DFT results

At the r2SCAN level, Al2Ca3N4 [Pnnm, #58] shows a gap slope with pressure of 55.1 meV/GPa, a theoretical gap slope with log volume of -5.93 eV, a theoretical least direct gap slope with log volume of -6.03 eV and a hydrostatic bulk modulus of 108 GPa.

According to r²SCAN+rVV10, Ag2SnTeS2 [Cmc21] has a gap slope with pressure of 28.9 meV/GPa, a theoretical gap slope with log volume of -1.47 eV, a theoretical least direct gap slope with log volume of -1.47 eV and a hydrostatic bulk modulus of 50.8 GPa.

At the r²SCAN+rVV10 level, Ba2HfSe5Zn [Cmc21, #36] shows a gap slope with pressure of -50.2 meV/GPa, a theoretical gap slope with log volume of 2.19 eV, a theoretical least direct gap slope with log volume of 1.81 eV and a hydrostatic bulk modulus of 43.7 GPa.

According to r²SCAN+rVV10, C13H10N2O4 [P-1, #2] has a gap slope with pressure of -184 meV/GPa, a theoretical gap slope with log volume of 2.34 eV, a theoretical least direct gap slope with log volume of 2.18 eV and a hydrostatic bulk modulus of 12.7 GPa.

According to r2SCAN, O3SeSr [P21/m, #11] has a gap slope with pressure of -22.8 meV/GPa, a theoretical gap slope with log volume of 1.26 eV, a theoretical least direct gap slope with log volume of 1.26 eV and a hydrostatic bulk modulus of 55.2 GPa.

According to r2SCAN, AlCl4Li [P21/c, #14] has a gap slope with pressure of 46.0 meV/GPa, a theoretical gap slope with log volume of -0.41 eV, a theoretical least direct gap slope with log volume of -0.56 eV and a hydrostatic bulk modulus of 9.0 GPa.

According to r²SCAN+rVV10, SrTe3 [P-421m] has a gap slope with pressure of -42.2 meV/GPa, a theoretical gap slope with log volume of 1.39 eV and a hydrostatic bulk modulus of 33.0 GPa.

According to r²SCAN+U, Mg2MnNbO6 [P1, #1] has a gap slope with pressure of -17.5 meV/GPa, a theoretical gap slope with log volume of 2.85 eV, a theoretical least direct gap slope with log volume of 2.85 eV, a log moment slope with log volume of 0.25 and a hydrostatic bulk modulus of 163 GPa.

At the r²SCAN+U level, C2FeMgO6 [P-1, #2] shows a gap slope with pressure of -13.9 meV/GPa, a theoretical gap slope with log volume of 1.61 eV, a theoretical least direct gap slope with log volume of 1.60 eV, a log moment slope with log volume of 0.02 and a hydrostatic bulk modulus of 116 GPa.

At the r2SCAN level, CoGeTe [Pbca, #61] shows a gap slope with pressure of -3.2 meV/GPa, a theoretical gap slope with log volume of 0.36 eV, a theoretical least direct gap slope with log volume of 0.05 eV and a hydrostatic bulk modulus of 111 GPa.

At the r²SCAN+U level, O8V3Zn [Iba2, #45] shows a gap slope with pressure of -28.8 meV/GPa, a theoretical gap slope with log volume of 3.46 eV, a theoretical least direct gap slope with log volume of 3.40 eV, a log moment slope with log volume of 0.34 and a hydrostatic bulk modulus of 120 GPa.

According to r2SCAN, RbIO3 [R3m] has a gap slope with pressure of -142 meV/GPa, a theoretical gap slope with log volume of 3.69 eV, a theoretical least direct gap slope with log volume of 3.69 eV and a hydrostatic bulk modulus of 26.1 GPa.

At the r²SCAN+U level, Mn4Ta2O9 [Cc] shows a gap slope with pressure of -34.7 meV/GPa, a theoretical gap slope with log volume of 5.56 eV, a log moment slope with log volume of 0.09 and a hydrostatic bulk modulus of 160 GPa. Experimentally, Mn4Ta2O9 (P-3c1) has a bulk modulus of 153.3 GPa (powder, high-pressure synchrotron XRD).

According to r2SCAN, Yb2(C2O4)(HPO3)2·4H2O [P-1] has a gap slope with pressure of 38.3 meV/GPa, a theoretical gap slope with log volume of -1.74 eV, a theoretical least direct gap slope with log volume of -1.74 eV, a log moment slope with log volume of 0.02 and a hydrostatic bulk modulus of 45.3 GPa.

At the r²SCAN+rVV10 level, AgCd2InS4 [Cm, #8] shows a gap slope with pressure of 31.3 meV/GPa, a theoretical gap slope with log volume of -1.84 eV, a theoretical least direct gap slope with log volume of -1.84 eV and a hydrostatic bulk modulus of 58.8 GPa.

According to r²SCAN+rVV10, S3SeTaTl3 [R3m, #160] has a gap slope with pressure of -109 meV/GPa, a theoretical gap slope with log volume of 2.96 eV, a theoretical least direct gap slope with log volume of 2.96 eV and a hydrostatic bulk modulus of 27.1 GPa.

At the r²SCAN+rVV10 level, chalcopyrite As2MgSn shows a gap slope with pressure of 87.0 meV/GPa, a theoretical gap slope with log volume of -4.79 eV, a theoretical least direct gap slope with log volume of -4.79 eV and a hydrostatic bulk modulus of 55.1 GPa.

At the r²SCAN+rVV10 level, AgF11Pd2 [Ibam, #72] shows a gap slope with pressure of -1.9 meV/GPa, a theoretical gap slope with log volume of 0.03 eV, a theoretical least direct gap slope with log volume of 0.29 eV and a hydrostatic bulk modulus of 18.3 GPa.

According to r2SCAN, O4Pd3Tl [Fm-3m, #225] has a gap slope with pressure of 17.0 meV/GPa, a theoretical gap slope with log volume of -2.74 eV, a theoretical least direct gap slope with log volume of -1.99 eV and a hydrostatic bulk modulus of 161 GPa.

According to r²SCAN+rVV10, C8H6Br2CdN4 [Cmcm, #63] has a gap slope with pressure of -91.8 meV/GPa, a theoretical gap slope with log volume of 1.91 eV, a theoretical least direct gap slope with log volume of 1.91 eV and a hydrostatic bulk modulus of 20.8 GPa.

According to r2SCAN, HK3O8Se2 [C2/c, #15] has a gap slope with pressure of 38.7 meV/GPa, a theoretical gap slope with log volume of -1.00 eV, a theoretical least direct gap slope with log volume of -1.00 eV and a hydrostatic bulk modulus of 25.8 GPa.

At the r2SCAN level, FSe2SrY [P4/nmm, #129] shows a gap slope with pressure of -48.6 meV/GPa, a theoretical gap slope with log volume of 2.81 eV, a theoretical least direct gap slope with log volume of 3.31 eV and a hydrostatic bulk modulus of 57.9 GPa.

At the r2SCAN level, BaFeH8Mg2 [P-3m1, #164] shows a gap slope with pressure of 17.5 meV/GPa, a theoretical gap slope with log volume of -0.97 eV, a theoretical least direct gap slope with log volume of -1.34 eV and a hydrostatic bulk modulus of 55.2 GPa.

At the r2SCAN level, Mg4VN4 [P-1] shows a gap slope with pressure of 2.5 meV/GPa, a theoretical gap slope with log volume of -0.33 eV, a theoretical least direct gap slope with log volume of -0.68 eV, a log moment slope with log volume of 0.92 and a hydrostatic bulk modulus of 134 GPa.

At the r²SCAN+rVV10 level, ZnIn2TeSe3 [P1] shows a gap slope with pressure of 23.9 meV/GPa, a theoretical gap slope with log volume of -0.86 eV, a theoretical least direct gap slope with log volume of -0.86 eV and a hydrostatic bulk modulus of 36.0 GPa.

According to r²SCAN+rVV10, C6H4F2 [P21/c, #14] has a gap slope with pressure of -82.4 meV/GPa, a theoretical gap slope with log volume of 0.89 eV, a theoretical least direct gap slope with log volume of 0.60 eV and a hydrostatic bulk modulus of 10.8 GPa.

At the r2SCAN level, AlO6RuSr2 [R-3m, #166] shows a gap slope with pressure of -11.7 meV/GPa, a theoretical gap slope with log volume of 1.68 eV, a theoretical least direct gap slope with log volume of 1.29 eV, a log moment slope with log volume of 0.19 and a hydrostatic bulk modulus of 144 GPa.

At the r²SCAN+U level, CaCrMg14O16 [Pmmm, #47] shows a gap slope with pressure of 5.5 meV/GPa, a theoretical gap slope with log volume of -0.88 eV, a log moment slope with log volume of 0.04 and a hydrostatic bulk modulus of 160 GPa.

At the r2SCAN level, BaEr2S4 [Pnma] (remark: 4f levels left out) shows a gap slope with pressure of -38.7 meV/GPa, a theoretical gap slope with log volume of 2.59 eV, a theoretical least direct gap slope with log volume of 2.59 eV and a hydrostatic bulk modulus of 67.0 GPa.

At the r2SCAN level, RbNdO2 [R-3m] (remark: 4f levels left out) shows a gap slope with pressure of 3.4 meV/GPa, a theoretical gap slope with log volume of -0.26 eV, a theoretical least direct gap slope with log volume of 0.66 eV and a hydrostatic bulk modulus of 75.8 GPa.

According to r2SCAN, B2O6RbTa [Pmn21, #31] has a gap slope with pressure of 38.6 meV/GPa, a theoretical gap slope with log volume of -2.05 eV, a theoretical least direct gap slope with log volume of -1.88 eV and a hydrostatic bulk modulus of 53.2 GPa.

At the r2SCAN level, H6MgSr2 [P-3m1, #164] shows a gap slope with pressure of 21.6 meV/GPa, a theoretical gap slope with log volume of -1.01 eV, a theoretical least direct gap slope with log volume of -0.94 eV and a hydrostatic bulk modulus of 46.8 GPa.